formula	symmetry	case	functional	result	expt.
SrCa<sub>2</sub>Se<sub>3</sub>	P-3m1	-	HSE06	calculated E<sub>g</sub> (direct) 3.86 eV; calculated E<sub>g</sub> (with SOC) 2.83 eV; calculated minimum vertical band gap in the presence of SOC 3.74 eV	-
PON	P-6	-	r2SCAN	calculated E<sub>g</sub> (direct) 5.17 eV	-
Ag(O<sub>2</sub>)F	P2<sub>1</sub>	-	HSE06	calculated E<sub>g</sub> (direct) 1.85 eV	-
Na<sub>3</sub>PtGa<sub>3</sub>O<sub>8</sub>	R-3m	-	HSE06	calculated E<sub>g</sub> (direct) 4.57 eV; calculated E<sub>g</sub> (with SOC) 4.23 eV; calculated minimum vertical band gap in the presence of SOC 4.40 eV	-
Na<sub>4</sub>RuO<sub>4</sub>	P-1	-	r2SCAN	calculated E<sub>g</sub> (direct) 0.67 eV	-
YHAt<sub>2</sub>	P6<sub>3</sub>/mmc	-	HSE06	calculated E<sub>g</sub> (direct) 3.45 eV; calculated E<sub>g</sub> (with SOC) 2.37 eV; calculated minimum vertical band gap in the presence of SOC 2.64 eV	-
K2Li2IrO4	C2/m	-	HSE06	calculated E<sub>g</sub> (direct) 1.56 eV	-
TlInCl4	I41/amd	-	HSE06	calculated E<sub>g</sub> (direct) 4.55 eV; calculated E<sub>g</sub> (with SOC) 4.35 eV; calculated minimum vertical band gap in the presence of SOC 4.46 eV	-
Cs<sub>3</sub>AuH<sub>4</sub>	Imm2	-	HSE06	calculated E<sub>g</sub> (direct) 2.74 eV; calculated E<sub>g</sub> (with SOC) 2.49 eV; calculated minimum vertical band gap in the presence of SOC 2.71 eV	-
Sr<sub>3</sub>Cu<sub>2</sub>Sc<sub>2</sub>O<sub>5</sub>Se<sub>2</sub>	I4/mmm	-	HSE06	calculated E<sub>g</sub> (direct) 2.75 eV; calculated E<sub>g</sub> (with SOC) 2.71 eV	band gap 2.9 eV
Tl2CdSnSe4	I-42m	on the r2SCAN+rVV10 structure	QSGW	calculated E<sub>g</sub> (direct) 1.91 eV	band gap 1.39 eV (optical)
YTiRuO<sub>6</sub>	C2/m	-	HSE06	calculated E<sub>g</sub> (direct) 2.73 eV; calculated E<sub>g</sub> (with SOC) 2.68 eV	-
Cs<sub>2</sub>WSCl<sub>5</sub>	I4mm	-	HSE06	calculated E<sub>g</sub> (direct) 2.04 eV	-
LiBaGdS3	C2/m	-	HSE06	calculated E<sub>g</sub> (direct) 2.77 eV	-
Sr<sub>2</sub>Ca<sub>2</sub>Sb<sub>2</sub>O	I4/mmm	-	HSE06	calculated E<sub>g</sub> (direct) 1.53 eV; calculated E<sub>g</sub> (with SOC) 1.23 eV; calculated minimum vertical band gap in the presence of SOC 1.32 eV	-
Rb2Y2ZrS6	C2/m	-	HSE06	calculated E<sub>g</sub> (direct) 3.19 eV; calculated E<sub>g</sub> (with SOC) 2.81 eV	-